Computed values

compound; space group; case; expt.; theory; remark; result
CuMgBeAlS4; No. 7; Ni incorporated on the Cu sublattice; -; the study of a defect (r2SCAN, along one configuration coordinate); -; "room-temperature spectral width of the acceptor emission 0.32 eV; Huang–Rhys parameter S of the defect center 6.7"
RhAgSn4; No. 140; -; -; r²SCAN; -; DOS(EF) 0.31 per eV per atom
BaCdSb2(105) surface; No. 139; terminated by half a plane of Sb, with Cd beneath; -; r2SCAN+rVV10; -; outward relaxation of surface Sb atoms relative to the slab center -0.17 Å
rutile SnO2; P42/mnm; Nb on Sn's site next to a vacancy of Sn; -; HSE; "the host may rearrange around Nb_Sn–v_Sn(0); Nb_Sn–v_Sn can rearrange into a lower defect"; "(0/-2) charge transition level above the VBM 1.91 eV; (0/-2) charge transition level below the CBM 0.93 eV"
AgPF6 (silver(I) hexafluorophosphate); No. 225; p-type conduction; -; r2SCAN with spin–orbit coupling; The holes are so heavy that they may hop rather than move in bands, which the calculation assumes; "thermopower S with 1e+18 carriers/cm³ at 600 K 871 uV/K; thermopower S with 1e+19 carriers/cm³ at 600 K 673 uV/K; thermopower S with 1e+20 carriers/cm³ at 600 K 474 uV/K; thermopower S with 1e+21 carriers/cm³ at 600 K 274 uV/K"
LiPr2FeO6; No. 14; gap: own, wavelength: 633, thickness: 200; -; r²SCAN; 4f levels left out; "computed absorption onset relative to the band gap 0.13 eV; computed Kane energy EP of the lowest direct interband transition 0.04 eV; refractive index at 633 nm 3.38; birefringence at a wavelength of 633 nm 0.592"
V3CrMn4; No. 123; -; -; r²SCAN; -; "intensity reflection coefficient at 450 nm 45 %; intensity reflection coefficient at 550 nm 45 %; intensity reflection coefficient at 633 nm 51 %; intensity reflection coefficient at 650 nm 53 %"
AlGaN2(010) [wurtzite (10-10)]/MgWO4(010) interface; -; -; -; r2SCAN+rVV10 with HSE06 band edges; -; "valence band offset Ev(AlGaN2) − Ev(MgWO4) 2.32 eV; conduction band offset Ec(AlGaN2) − Ec(MgWO4) 1.90 eV"
Fe2Ir3Sn; No. 65; -; -; GGA-PBEsol; -; "lowest principal resistivity ρ_min at 300 K (phonon scattering only) 30.60 μΩ-cm; absolute value of the average spin polarisation of the phonon-limited current 0.00 %; highest spin polarisation of the phonon-limited conductivity along any direction 0.00 %"
Zr2Cr3Si; No. 63; -; -; r²SCAN; -; magnetic moment on the zirconium atom -0.23 Bohr magnetons
Hg0.3125Zn0.6875S0.5Te0.5/Hg0.0625Cd0.9375S on InP(001); -; -; -; HSE06 with spin–orbit coupling; -; "conduction band offset Ec(Hg0.0625Cd0.9375S) − Ec(Hg0.3125Zn0.6875S0.5Te0.5) -0.309 eV; valence band offset Ev(Hg0.3125Zn0.6875S0.5Te0.5) − Ev(Hg0.0625Cd0.9375S) 0.974 eV; computed bandgap of Hg0.3125Zn0.6875S0.5Te0.5 1.297 eV; computed bandgap of Hg0.0625Cd0.9375S 1.961 eV"
ilmenite-type MgGeO3; R-3; F on O's site, in the growth that favours it most; -; r2SCAN with HSE06 band edges; further charges may be stable; "charge-state +1 formation energy (EF at the VB maximum) -2.59 eV; charge-state -1 formation energy (EF at the VB maximum) 8.09 eV"
Pu2Ni17; No. 194; -; volume 12.55 Å³/atom (diffraction); r²SCAN; -; mean atomic volume 12 Å³/atom
InGaZnO4; P2/m; Li on Zn's site next to a vacancy of In, an ordered alloy; -; PBE0; "Li_Zn–v_In(-4) may not be converged; Li_Zn–v_In can rearrange into a lower defect"; (-3/-4) charge transition level above the VBM 2.71 eV
Sn5Sb; P6/mmm; -; -; r²SCAN; -; "electron occupation of the 5p subshell per antimony atom 3.2; barycentre of the filled part of the Sb 5p band referenced to the Fermi energy -3.12 eV"
ZnPt2Ru3O12; Cmm2; -; -; r²SCAN; -; "modulus of rigidity 89 GPa; modulus of elasticity 236 GPa"
C18H6Br2N2O2; No. 14; -; -; r2SCAN+rVV10; -; computed direct gap Eg^dir 1.28 eV
4H-carborundum; No. 186; Sr incorporated on the Si sublattice, 2a position (0, 0, 0), optimal growth conditions for forming this defect; -; r2SCAN with HSE06 band edges; further charges may be stable; formation energy ΔEf with the Fermi level at the center of the bandgap 7.27 eV
AgMnO2; No. 12; -; -; r2SCAN+U; -; "average phonon frequency of the Ag atoms 118 cm^-1; average phonon frequency of the Mn atoms 272 cm^-1; average phonon frequency of the O atoms 440 cm^-1"
Ba6HgTe3I2; C2/m; -; -; r2SCAN+rVV10; -; DOS at EF with SOC 0.40 per eV per atom
Sr3Al2O6; R-3c; -; Sr3Al2O6 (Pa-3): formation enthalpy -3544.7 kJ/mol (298 K); r²SCAN; -; heat of formation -3.2 eV atom⁻¹
Ag3Br3F; Cmcm; -; -; HSE; -; computed VBM–CBM gap 0.0 eV
Ca2As; No. 139; p-type conduction; -; r2SCAN with spin–orbit coupling; The undoped crystal's own electrons and holes change the coefficient by 10 μV/K or more up to 10²¹ per cm³ at 300 K, up to 10²¹ at 600 K and up to 10²¹ at 900 K, and the second set's often at heavier doping and lower temperature too. Those values, of which some even have their sign reversed, hang on the overlap, and on giving electrons and holes the same relaxation time. r2SCAN can close a real gap. HSE06 gives these bands a gap of 0.39 eV; "thermopower S with 1e+18 carriers/cm³ at 600 K -25 uV/K; thermopower S with 1e+19 carriers/cm³ at 600 K -24 uV/K; thermopower S with 1e+20 carriers/cm³ at 600 K -11 uV/K; thermopower S with 1e+21 carriers/cm³ at 600 K 62 uV/K"
wurtzite aluminium antimonide; No. 186; Mg incorporated on the Al sublattice, growth conditions most conducive to defect formation; -; r2SCAN+rVV10 with HSE06 band edges; -; "charge-state 0 formation energy (EF at the VB maximum) 0.88 eV; charge-state -1 formation energy (EF at the VB maximum) 0.94 eV"
Bi3O4F; No. 15; -; -; r²SCAN; -; electron effective mass 0.62 m0
CoNi3(001) surface; No. 47; Ni-terminated, with Ni and Co beneath; -; r²SCAN; -; electron work function 4.3 eV
Ti2MnGa; No. 123; -; -; r²SCAN; -; "absolute value of the nuclear quadrupole coupling constant of manganese 24.2 MHz; highest NQR transition frequency for Mn 7.25 MHz; main component Vzz of the EFG tensor at Ga -2.00 ×10²¹ V/m²; ηQ(Ga) 0.00; absolute value of the nuclear quadrupole coupling constant of gallium 8.27 MHz; highest NQR transition frequency for Ga 4.13 MHz"
RuPdPt14; No. 123; -; -; r²SCAN; -; mean atomic volume 15 Å³/atom
TiFeCoGe; No. 216; fixed CrFeCoGe cell; -; r²SCAN; -; "mean density of states in a window of roughly ±0.2 eV centred on EF 0.427 states/eV per atom; mean magnitude of the group velocity on the Fermi surface 2.690 10⁵ m/s; spin polarisation near the Fermi level 95.37 %; Hill-averaged shear modulus GH 99.04 GPa; Hill Young's modulus EH 264.2 GPa; elastic stiffness coefficient c11 337.4 GPa"
YWO4; No. 65; -; -; HSE; -; largest sphere-integrated W moment magnitude 0.42 Bohr magnetons
TiV4Ga; No. 65; -; -; r²SCAN; metallic, and in good metals electrons carry most of the heat; "B/G ratio 1.86; longitudinal sound velocity vL 5.93 km s⁻¹; sound velocity vT (shear mode) 3.32 km s⁻¹; average sound velocity 3.70 km s⁻¹; θD 451 K; minimum lattice thermal conductivity κ_min 1.2 W/mK"
SrLaBi; I4/mmm; -; -; r2SCAN+rVV10; -; "resistivity–mean free path product along the worst axis 361 ×10⁻¹⁶ Ω m²; transport spin polarization 29 %"